1. Li2MgBi (space group F-43m): r2SCAN site magnetic moment (max.) 0.19 Bohr magnetons, magnetization 0.10 T, magnitude of the spin polarisation P at the Fermi energy 14 %, energy of the lowest non-ferromagnetic order relative to the ferromagnetic state 15 meV per magnetic atom
2. SrSb (space group R-3m, no. 166): r2SCAN magnetic moment 0.00 μB per atom
3. SbOBr (space group P4/nmm, no. 129): r²SCAN+rVV10 formation energy from the elements -1.10 eV per atom
4. KYbPo2 (space group P-3m1, no. 164): r²SCAN+rVV10 site magnetic moment (max.) 0.49 Bohr magnetons, magnetization 0.00 T, magnitude of the spin polarisation P at the Fermi energy 0.0 %, energy of the lowest non-ferromagnetic order relative to the ferromagnetic state -7.5 meV per magnetic atom
5. La3NiO6 (space group P2/m): r²SCAN+U (remark: the magnetic order is undecided) site magnetic moment (max.) 0.92 Bohr magnetons, magnetization 0.08 T, energy of the lowest non-ferromagnetic order relative to the ferromagnetic state 0.0 meV per magnetic atom
6. Li2MgSnS4 (space group I-4, no. 82), start: r²SCAN: G₀W₀@r²SCAN lowest direct QP gap from one-shot GW starting from r2SCAN 4.44 eV, energy of the minimum direct gap above Eg in r²SCAN-based G₀W₀ 0.00 eV
7. In2ZrCl6 (space group Fm-3m): HSE06 calculated Eg^dir 3.91 eV
8. Sm4Tl3Si2 (space group Cmmm, no. 65): PBEsol ρ 9.44 g cm⁻³, density of states at the Fermi energy 0.46 per eV per atom
9. K4CaZnO4 (space group I222, no. 23), temperature: 300: Boltzmann equation in PET-MAD (on a structure that the potential relaxed and DFT didn't) MLIP-BTE ⟨κ_lat⟩ at 300 K 1.40 W/(m K), maximum directional lattice thermal conductivity κ_lat at T = 300 K (BTE with MLIP force constants) 1.70 W/(m K), lowest directional lattice thermal conductivity at 300 K from the Boltzmann transport equation with a machine-learning interatomic potential 1.10 W/(m K), MLIP-based Boltzmann-transport lattice thermal conductivity anisotropy (highest/lowest direction) at 300 K 1.64, average lattice thermal conductivity without isotope scattering at 300 K from the Boltzmann transport equation with a machine-learned interatomic potential 1.40 W/(m K), average phonon broadening relative to mode frequency at 300 K from the BTE with a machine-learning force field 7.8 %
10. PI3 (space group R-3, no. 148), -1.5% uniaxial strain along [1-100], other dimensions held: rev-vdW-DF2 E_strain 0.798 meV/atom, longitudinal stress in uniaxial tension (+) or compression (−) -0.428 GPa
11. As2S3 (space group P-1, no. 2), nanosheet, 2 layers: LDA reciprocal of the direction-averaged inverse hole effective mass 0.921 m_0
12. ordered ZrSnTe1.5Se2.5, nanosheet: r2SCAN calculated energy gap 0.00 eV
13. Th2Re2Si2C (space group C2/m, no. 12): r2SCAN magnetic moment 0.00 μB per atom
14. MnFeS2O8 (space group C2/m): MACE-MPA-0 (machine-learned potential) transverse acoustic velocity vT in polycrystalline form 2.971 km/s, ΘD (elastic) 421.8 K
15. CaMgPb2 (space group Fm-3m), compare: mixture: RPBE GGA-RPBE atomic volume 29.65 A^3/atom, RPBE enthalpy of formation ΔHf at 0 K -0.262 eV per atom
16. CaHfTa2O8 (space group P2, no. 3), -2.4% uniaxial strain along [001], other dimensions held: HSE06@PBE calculated energy gap 6.00 eV
17. cubic SrTaO3: r2SCAN formation energy from the elements -3.12 eV per atom
18. HfMn6Sn5Sb (space group P-6m2, no. 187): r2SCAN site magnetic moment (max.) 3.47 Bohr magnetons, magnetization 0.00 T, magnitude of the spin polarisation P at the Fermi energy 0.0 %, energy of the lowest non-ferromagnetic order relative to the ferromagnetic state -26.3 meV per magnetic atom
19. AlAsO3 (space group Pnma, no. 62): DD-r²SCANH with spin-orbit coupling Eg^dir − Eg (DD-r2SCANH) 0.10 eV
20. BaCoO2 (space group P3121): r²SCAN+U+rVV10 fit to orders, mean field mean-field Néel temperature T_N from energy mapping 290 K
21. PdIn2Te3 (space group R-3m): r2SCAN ρ 7.31 g cm⁻³, E_compound − E_competing phases 155 meV/atom, cohesive energy Ec 2.92 eV per atom, density of states at the Fermi energy 0.50 per eV per atom
22. ordered Sr0.5Ca0.5Cd2P2 (space group C2/m, no. 12): PBEsol average electron effective mass 0.10 m_0
23. ordered InGa0.5Al0.5O3 (space group P-6m2, no. 187): PBE lowest zone-centre optic mode frequency (negative when imaginary) 86.14 cm^-1, average ε∞ 4.287, long-wavelength index of refraction (isotropic average) 2.071
24. AlB2-type TaB2 (space group P6/mmm, no. 191), -3.6% uniaxial strain along [11-20]: PBEsol atomic volume 8.9 A^3/atom [measured: unstrained TaB2 (P6/mmm): volume 8.93 Å³/atom (diffraction)]